Simulation summary

Formula, Symmetry, System, measured, Theory, Remark, Result
Sc2CuLiTe4, "I-42m, no. 121", -, -, HSE12, -, lowest optical phonon at the zone centre (negative if imaginary) 45.26 cm⁻¹
Ti5As3N, "P63/mcm, no. 193", -, -, r2SCAN, -, mean Bader basin volume (Ti) 10.1 Å³; mean Bader basin volume (As) 21.8 Å³; mean Bader basin volume (N) 11.0 Å³
CeNa3Sb2S6, "C2/m, no. 12", -, -, r2SCAN, -, magnetisation 0.041 T
W2SrBaO8, "I-4m2, no. 119", -, -, r2SCAN, without LO-TO splitting, highest zone-center phonon frequency 972 cm-1
CeTe2O6, P21/c, -, volume 15.12 Å³/atom (diffraction), r2SCAN, -, volume 16 Å³/atom
film of Sn (100) on Ta2O5 (100) (B-type pentoxide type), -, -, -, r2SCAN+rVV10, -, spacing 2.57 Å
Pt6ReCr, "P4/mmm, no. 123", -, -, LDA, -, net magnetic moment 0.5 μB/atom
CoMnS2, "P-4m2, no. 115", "free-standing 2D crystal, 1 ML", -, r2SCAN+D3(BJ), -, density of states within about 0.2 eV of the Fermi level 0.557 states/eV per atom